DFT results

C$_{15}$H$_{15}$BrN$_2$O$_3$ (P$\bar{1}$)
functional: r2SCAN+rVV10
density-of-states mass of conduction electrons: 6.1 m0
conduction-band effective DOS at 300 K: 3.8e+20 cm⁻³
gap to the next-higher conduction band: 0.04 eV
valence-band hole effective mass: 15 m0
density of states effective mass of holes: 10 m0
N$_v$ at 300 K: 8.1e+20 cm⁻³

CaZr$_x$Hf$_{1-x}$O$_3$ (x = 0.75)/PbZr$_x$Ti$_{1-x}$O$_3$ (x = 0.75), coherently strained to (001)-oriented CaZrO$_3$
functional: a dielectric-dependent hybrid+SOC
remark: this method failed a lab check: barrier for electrons
conduction band offset (second layer relative to the first layer): -2.01 eV

RbKSn$_2$Sb$_2$ (P4mm)
functional: vdW-DF2
average volume per atom: 43.0 A^3/atom

CaMgPd$_6$ (P4/mmm)
functional: DFT-r2SCAN
product of resistivity and electron mean free path along the least favourable axis: 12.6 ×10⁻¹⁶ Ω m²

CrPd9Te2 (P4/mmm)
functional: DFT-r2SCAN
d$_{NN}$(Cr–Pd): 2.77 Å
first-neighbor distance r(Pd–Pd): 2.77 Å
d$_{NN}$(Pd–Te): 2.80 Å

CaAu$_4$Cd$_2$ (I4/mmm)
functional: DFT-r2SCAN
plasma frequency along the a axis: 5.7 eV
plasma energy along the c axis: 5.4 eV

BaPt2GaSi (P4/nmm)
functional: DFT-r2SCAN
400–700 nm absorption cross section per volume of a sphere in water in the small-particle limit: 28 μm²/μm³
700–1350 nm absorption cross section per volume of a sphere in water in the small-particle limit: 6.0 μm²/μm³

C$_{20}$H$_{16}$Cl$_2$O$_4$ (P$\bar{1}$)
functional: r2SCAN+rVV10
average volume per atom: 9.9 A^3/atom
experiment: volume 10.60 Å³/atom (296 K, diffraction)

tetragonal Bi$_2$OS$_2$(001) with a cubic rubidium germanium iodide (100) overlayer
functional: r2SCAN+rVV10 with HSE06 band edges
valence band offset (film relative to the substrate): 1.32 eV
conduction band offset (film relative to the substrate): 0.739 eV

scheelite-type CaZnF$_4$, Al incorporated on the Zn sublattice
functional: r2SCAN with HSE06 band edges
FWHM at 300 K of the luminescence from hole capture by a centre of charge 0: 0.90 eV

Ta2Ni3Rh (R-3m)
functional: DFT-PBEsol
remark: doubtful: the average over energy may be far from the value at the Fermi level itself, and can even change the other way
mean density of states in a window of roughly ±0.2 eV centred on E$_F$: 1.146 states/eV per atom

Ni3Ti-type HfPt$_3$
functional: r2SCAN+SOC
remark: The undoped crystal's own electrons and holes change the coefficient by 10 μV/K or more up to 10²⁰ per cm³ at 300 K, up to 10²¹ at 600 K and up to 10²¹ at 900 K, and the second set's often at heavier doping and lower temperature too. Those values, of which some even have their sign reversed, hang on the overlap, and on giving electrons and holes the same relaxation time. HSE06 gives these bands no gap
Seebeck coefficient S$_a$ of the undoped material at 300 K: 8 uV/K
Seebeck coefficient S$_a$ of the undoped material at 600 K: 18 uV/K
Seebeck coefficient S$_a$ of the undoped material at 900 K: 39 uV/K
intrinsic S$_{cc}$(300 K): -23 uV/K
intrinsic S$_{cc}$(600 K): -40 uV/K
intrinsic S$_{cc}$(900 K): -43 uV/K

Pd$_2$OF$_3$ (Pm)
functional: DFT-HSE06
theoretical smallest valence-to-conduction band separation at the same k-point: 1.22 eV

PbSi$_5$ (C2/m), ε$_{biax}$ = +2.4% in the (001) plane, all other strains zero
functional: DFT-r2SCAN
strain energy E$_s$: 15.18 meV per atom
average in-plane stress (tensile positive): 4.197 GPa

La3CuO (Cmcm)
functional: DFT-r2SCAN
magnitude of C$_Q$(O): 0.145 MHz
highest-frequency O NQR line: 0.042 MHz

Mo$_3$Rh$_6$Pt (P2$_1$/m)
functional: DFT-r2SCAN
density of states at the Fermi level: 0.83 per eV per atom